DFT results

Within r2SCAN, Sr2CoSbO6 (space group R-3) (no spin) is found to have a density of 6.37 g/cm³ and a cohesive energy of 4.99 eV/atom. palladium(II) selenite (space group C2/m) was studied in r²SCAN+rVV10, where its formation energy equals -0.70 eV per atom. Measurements on NaCl (Fm-3m) at ambient pressure find a volume of 21.99 Å³/atom (293 K, diffraction). Within PET-OMat-S (machine-learned potential), B1 common salt (at 6 GPa) is found to have a volume of 19.4 Å³ per atom. Measurements on GaP (zinc blende, F-43m) find a density of 4.1 g/cm³ (direct measurement). Within r2SCAN, wurtzite gallium monophosphide is found to have a density of 4.13 g/cm³ and an energy above competing phases of 9 meV/atom. CeMn3Rh3As4 (space group P-6m2) was studied in r2SCAN, where its largest atomic moment equals 3.69 μB, its magnetisation equals 0.00 T, its size of the spin polarisation at Fermi level equals 0.0 % and its lead of parallel spins over the best other order equals -92 meV per magnetic atom. As3 Gd2 K1 Li2 (space group P-6m2) was studied in r2SCAN, where its density equals 5.10 g/cm³, its energy above competing phases equals 67 meV/atom, its cohesive energy equals 3.75 eV/atom and its states at Fermi level equals 0.02 per eV per atom. As2 Ca1 Fe1 Ni1 (space group I-4m2) (double counting: fixed, kelvin: 600) was studied in PBEsol+DMFT at 600 K with a fixed double counting, where its magnetic ions' share of the states at the poorer edge of the gap by DMFT, taken as 0 if there is no gap or a wide band sets it equals 0.0 %. O8 Ti1 Zr3 (space group P1) was studied in HSE06, where its calculated band gap equals 4.95 eV. Within r2SCAN, Mn2FePt4Ga (space group I4/mmm) is found to have a magnetic moment of 0.00 μB per atom. ScSe (space group P63/mmc) (on the lattice of ScTe) was studied in PET-OMAD-S (machine-learned potential), where its bulk modulus equals 30 GPa. Within HSE06+D3, N3 Ta1 Zn2 (space group P-3m1) is found to have a calculated least direct gap of 1.38 eV, a density of 8.63 g/cm³ and an energy above competing phases of 78 meV/atom. Within r2SCAN, Ni1 Si2 Ti2 (space group P4/mbm) is found to have a density of 5.09 g/cm³, an energy above competing phases of 75 meV/atom, a cohesive energy of 5.43 eV/atom and a states at Fermi level of 0.51 per eV per atom. Experiment gives Al0.5In0.5N (alloy, wurtzite, P63mc) an optical gap of 2.56 eV (film, sputtered on sapphire, degenerate n-type 10^20-10^21 cm-3, Burstein-Moss shifted). Within WC, InAlN2 (space group P3m1) (+1.6% biaxial strain in the (0001) plane) is found to have a calculated smallest direct gap of 0.962 eV. Within PBEsol+DMFT at 600 K with a fixed double counting, paramagnetic, Ga1 Sb2 V5 (space group I4/mcm) (double counting: fixed, kelvin: 600) is found to have a paramagnet's gap by DMFT of 0.0 eV, a mass enhancement by DMFT of 1.5, an electronic heat capacity coefficient γ by DMFT, per formula unit of 23.4 mJ/(mol K²), a paramagnet's largest lasting local moment along one axis by DMFT of 0.5 μB and a largest instantaneous local moment along one axis by DMFT of 2.08 μB. K4Fe3Cl12 (space group I4/mmm) was studied in r²SCAN+U+rVV10, where its formation energy equals -1.59 eV per atom. Experimentally, BeSiN2 (Pna21) has a volume of 8.36 Å³/atom (diffraction). beryllium silicon nitride (space group Cm) was studied in HSE06, where its volume equals 8.3 Å³ per atom. beta-cristobalite SiO2 (space group I-42d) (-2% uniaxial strain along [001]) was studied in PBEsol, where its lowest optical phonon at the zone centre (negative if imaginary) equals 127.4 cm⁻¹. Within MACE-MPA-0 (machine-learned potential), B2 Ga1 N2 P1 (space group I-4m2) (remark: without LO-TO splitting) is found to have a highest zone-center phonon of 701 cm⁻¹. Within PBEsol, As2 Cu1 Sc1 (space group P4/nmm) (on the lattice of YCuAs2) is found to have a density of states within about 0.2 eV of the Fermi level of 0.306 states/eV per atom. Within r2SCAN, Mo2 Pt1 W1 (space group P4/mmm) is found to have a lowest optical phonon at the zone centre (negative if imaginary) of 124.2 cm⁻¹. Mg1 Ni2 Si2 (space group I4/mmm) was studied in r2SCAN, where its density equals 4.76 g/cm³, its energy above competing phases equals 53 meV/atom, its cohesive energy equals 4.46 eV/atom and its states at Fermi level equals 0.48 per eV per atom. In the lab, Ta2O5 (phase not stated) shows a surface electron affinity of 3.3 eV. the ditantalum pentoxide (010) surface (space group Pmmn) (19.5 Å film) was studied in PBE, where its surface electron affinity equals 4.49 eV. Al1 As3 Ga2 (space group I-4m2) was studied in PBEsol, where its lowest optical phonon at the zone centre (negative if imaginary) equals 70.47 cm⁻¹, its mean lattice thermal conductivity at 300 K equals 29.24 W/(m K), its lattice thermal conductivity across the c axis at 300 K equals 32.90 W/(m K) and its mean lattice thermal conductivity at 300 K with a single isotope of each element equals 29.62 W/(m K). Cr1 Mn1 S3 V1 (space group Cc) was studied in r2SCAN, where its largest altermagnetic splitting equals 0.34 eV, its mean altermagnetic splitting equals 0.069 eV and its lead of the best altermagnetic order over the best other equals 2.7 meV per magnetic atom.